wurtzite ZnTe by DSH -> computed smallest direct gap 2.530 eV [experimental value: ZnTe (P63mc): band gap 2.3 eV (nanostructure, micro-photoluminescence of single nanowires at room temperature)]
zinc-blende AlN, P on the N site, growth conditions most conducive to defect formation by r2SCAN with HSE06 band edges (remark: further charges may be stable) -> formation energy with Fermi level in mid gap 2.76 eV
Y3RhAg2 (#164) by DFT (r2SCAN) -> bulk modulus 85 GPa
RuGe (#221) by DFT (r2SCAN) -> interband ε2 (0.5 eV) 29, interband ε2 (0.75 eV) 13, interband ε2 (1 eV) 9.2, interband ε2 (1.25 eV) 8.7, interband ε2 (1.5 eV) 11, interband ε2 (2 eV) 15
ordered Cd0.2Zn0.8Se0.8S0.2 (#44), p-type conduction by HSE06 + spin-orbit coupling -> Seebeck coefficient at 900 K (doping 1e+18 per cm³) 673 μV/K, Seebeck coefficient at 900 K (doping 1e+19 per cm³) 475 μV/K, Seebeck coefficient at 900 K (doping 1e+20 per cm³) 283 μV/K, Seebeck coefficient at 900 K (doping 1e+21 per cm³) 127 μV/K
Mg2C3 (#58), (100)-oriented surface, 7.9 Å thick film by PET-OMat-S (machine-learned potential) -> surface energy 1.26 J/m²
theta-Fe4Al13 (C2/m) by PBE+D3 -> formation energy -0.34 eV per atom
melt-quenched amorphous Se90Ge10 by r2SCAN+rVV10 (remark: a learned potential made the glass; this method failed its lab check; its conductivities tend to be low) -> Allen-Feldman thermal conductivity at 300 K 0.130 W/(m K), thermal diffusivity at 300 K 0.102 mm²/s
La4PdPtSi6 (#5) by HSEsol -> volume 21.2 Å³ per atom
NaErS2 (#166), S self-interstitial, growth conditions most conducive to defect formation by r2SCAN with HSE06 band edges -> formation energy with Fermi level in mid gap 1.77 eV
AuRhSe4 (#12) by DFT (r2SCAN) -> states at the Fermi level per eV per atom of its element (Au 5d) 0.027, states at the Fermi level per eV per atom of its element (Rh 4d) 0.084, states at the Fermi level per eV per atom of its element (Se 4p) 0.11
MoPt2S6 (#12) by rev-vdW-DF2 -> formation energy -0.46 eV per atom
SmScSi (#139) by DFT (r2SCAN) (remark: without LO-TO splitting) -> highest zone-center phonon frequency 269 cm⁻¹
MnPtSe4 (#12), at a temperature of 600 K by r2SCAN+rVV10 -> lattice thermal conductivity within one 100 nm grain (a) 1.8 W/(m K), lattice thermal conductivity within one 100 nm grain (b) 8.7 W/(m K), lattice thermal conductivity within one 100 nm grain (c) 5.2 W/(m K)
CaMg2Ga (#63) by DFT (r2SCAN) -> plasma frequency 4.09 eV, rms Fermi velocity 5.71 ×10⁵ m/s, resistivity times mean free path 18.0 ×10⁻¹⁶ Ω m², lowest plasma frequency 3.91 eV, highest plasma frequency 4.22 eV, resistivity times mean free path along best axis 17.8 ×10⁻¹⁶ Ω m²
Pt2Si (I4/mmm) by DFT (r2SCAN) -> states at the Fermi level per eV per atom of its element (Pt 5d) 0.17, states at the Fermi level per eV per atom of its element (Si 3p) 0.20
YbH2 (#225) by DFT (r2SCAN) -> daylight through a 10 nm film 87 %, mean interband ε2 from 800 to 2500 nm 9.9
C5H6CoO4 (P2/c) by r2SCAN+rVV10 -> field gradient Vzz (Co) 4.66 ×10²¹ V/m², field gradient's asymmetry (Co) 0.42, quadrupole coupling size (Co) 47.3 MHz, highest NQR line (Co) 9.95 MHz
CsPCl6 (#216) by DFT (LDA) (remark: doubtful) -> hole mass (harmonic mean over directions) 1.444 m_e
Ti2Si (#140), with the lattice vectors of Ti2Ge by DFT (PBEsol) -> bulk modulus 124 GPa
CsLaCdSe3 (#63) by r2SCAN+rVV10 -> electron mass (along a) 0.25 m_e, electron mass (along c) 0.29 m_e, electron mass (along b) 0.45 m_e
In0.75Al0.25As0.8125P0.1875/InP heterojunction on InP(001) by HSE06 + spin-orbit coupling -> electron barrier from the first layer into the second 0.037 eV, hole barrier from the first layer into the second 0.290 eV, computed first layer's gap 1.058 eV, computed second layer's gap 1.384 eV
antiperovskite Y3TlC by DFT (r2SCAN) -> plasma frequency 0.59 eV, rms Fermi velocity 2.52 ×10⁵ m/s, resistivity times mean free path 381 ×10⁻¹⁶ Ω m²
Ba3Hf2O7 (#139), (112)-oriented surface, terminated by Ba (out of BaO), with O (out of BaO) and 2 O beneath by DFT (r2SCAN) -> filled surface states above valence top 0.13 eV, empty surface states below conduction bottom 0.78 eV, tensile surface stress averaged over directions 1.1 N/m
Ti5Pd5Cu2 (#12) by DFT (r2SCAN) -> volume 14.9 Å³ per atom
Na4PaHf3S8 (#166) by DFT (r2SCAN) -> volume 20.2 Å³ per atom
CaUO2(SeO3)2 (#2) by hybrid DFT (HSE06) -> computed least direct gap 3.72 eV, computed band gap with spin-orbit coupling 3.51 eV, computed least direct gap with spin-orbit coupling 3.53 eV
3R-NbSe2 by DFT (r2SCAN) -> width of the clear window above the lowest plasmon 0.39 eV, width of the hyperbolic range of photon energy 0.00 eV, chroma C* 10, lightness L* 65, redness a* 1, yellowness b* -10
β-K2SO4-type Cs2ZnCl4 by r2SCAN+rVV10 -> isochoric specific heat at 298 K 0.354 J/(g K)
Sc3Mg2Al (#123) by DFT (r2SCAN) -> quadrupole coupling size (Al) 3.64 MHz, highest NQR line (Al) 1.09 MHz
AgAuTeSe3 (#11) by r2SCAN + spin-orbit coupling (remark: The undoped crystal's own electrons and holes change the coefficient by 10 μV/K or more up to 10¹⁹ per cm³ at 300 K, up to 10²⁰ at 600 K and up to 10²⁰ at 900 K, and the second set's often at heavier doping and lower temperature too. Those values hang on the overlap, and on giving electrons and holes the same relaxation time. r2SCAN can close a real gap. HSE06 gives these bands a gap of 0.28 eV) -> undoped Seebeck coefficient with scattering by density of states (300 K) -1 μV/K, undoped Seebeck coefficient with scattering by density of states (600 K) 6 μV/K, undoped Seebeck coefficient with scattering by density of states (900 K) 16 μV/K
BaAgPoF (P4/nmm) by r2SCAN+rVV10 -> field gradient Vzz (Po) 16.9 ×10²¹ V/m², field gradient's asymmetry (Po) 0.00, field gradient Vzz (F) -0.66 ×10²¹ V/m², field gradient's asymmetry (F) 0.00